{"compound": "Rh3Ce2Ge5", "space_group": "Ibam", "method": "r2SCAN meta-GGA", "N_5d(EF) of Ce in states/(eV·Ce atom)": 0.51, "N_4f(EF) of Ce in states/(eV·Ce atom)": 1.34, "N_4d(EF) of Rh in states/(eV·Rh atom)": 0.50, "N_4s(EF) of Ge in states/(eV·Ge atom)": 0.027, "N_4p(EF) of Ge in states/(eV·Ge atom)": 0.27}
{"compound": "CoScSb", "space_group": "F-43m", "method": "r2SCAN meta-GGA", "DOS(EF) (with SOC) [per eV per atom]": 1.06}
{"compound": "Sr6CrRu2O12", "space_group": "C2/m", "method": "r2SCAN+U", "NN Ru–O separation [angstrom]": 1.93, "NN Cr–O separation [angstrom]": 1.94, "NN Sr–O separation [angstrom]": 2.43}
{"compound": "cuprite (Cu2O)", "system": "F_O center", "method": "DD-RSH-CAM", "(+/0) CTL above the VBM [eV]": 0.72, "(+/0) CTL below the CBM [eV]": 1.63, "(0/-) CTL above the VBM [eV]": 1.71, "(0/-) CTL below the CBM [eV]": 0.65}
{"compound": "CaMn2O2(PO4)2", "space_group": "Fddd", "method": "r2SCAN+U", "ΔEf [eV per atom]": -2.35}
{"compound": "Sn3CaSe4", "space_group": "Pm", "method": "r2SCAN+rVV10", "effective mass of electrons along the crystallographic b axis [mₑ]": 0.15, "electron effective mass in a direction tilted 2 degrees from the a axis [mₑ]": 0.19, "electron mass 2° off the ab-plane normal [mₑ]": 0.32}
{"compound": "ScSi", "space_group": "Pnma", "system": "(001) surface, film 5.3 angstroms in thickness", "method": "PET-MAD-S 1.6 (machine-learned potential)", "surface energy per unit area [J/m2]": 1.78}
{"compound": "rutile MgF2", "space_group": "P42/mnm", "system": "Sc on Mg's site, in the growth that favours it most", "method": "r2SCAN with HSE06 band edges", "defect formation energy at the valence band maximum (q = +1) [eV]": -6.56, "defect formation energy at the valence band maximum (q = 0) [eV]": 1.16}
{"compound": "InSbV2O8", "space_group": "P2", "method": "PET-MAD-S 1.6 (machine-learned potential)", "bulk modulus K [GPa]": 12}
{"compound": "SnCo4Sc", "space_group": "F-43m", "method": "r2SCAN meta-GGA", "DOS(EF) [per eV per atom]": 0.94}
{"compound": "Rb4K2Hg2O", "space_group": "C2/m", "method": "r2SCAN meta-GGA", "net spin magnetic moment including spin–orbit interaction [μB per formula unit]": 0.49}
{"compound": "SnLiF5", "space_group": "C2/c", "method": "HSE06 hybrid DFT", "calculated Eg [eV]": 6.89}
{"compound": "GaSeBr", "space_group": "Pmn21", "method": "r2SCAN+rVV10 shifted to the HSE06 gap", "threshold energy for direct absorption of 1 per micrometer [eV]": 3.34, "calculated energy difference ΔE (absorption onset minus band gap) [eV]": 0.08, "threshold energy for direct absorption of 10 per micrometer [eV]": 3.90, "α at 589 nm (direct transitions only) [per μm]": 0.00, "ideal solar cell efficiency for a 0.5 μm thick absorber with direct absorption only [%]": 2.0}
{"compound": "In2Te5", "space_group": "I4/m", "system": "-4.5% biaxial strain in the (001) plane", "method": "HSE06 hybrid DFT", "volume per atom [Å³/atom]": 33.2, "measured": "unstrained In2Te5 (C2/c): volume = 35.19 Å³/atom (diffraction)"}
{"compound": "Pt2La3Ge4", "space_group": "C2/m", "method": "r2SCAN meta-GGA", "shortest interatomic distance d_min [angstrom]": 2.458}
{"compound": "PtMg2", "space_group": "I4/mcm", "method": "Ziman's formula (on r2SCAN's electron-phonon coupling, with PBEsol's spin-orbit correction)", "relative increase in electron-phonon resistivity with temperature at 300 K in r²SCAN (spin-orbit correction included, if any) [% per K]": 0.368}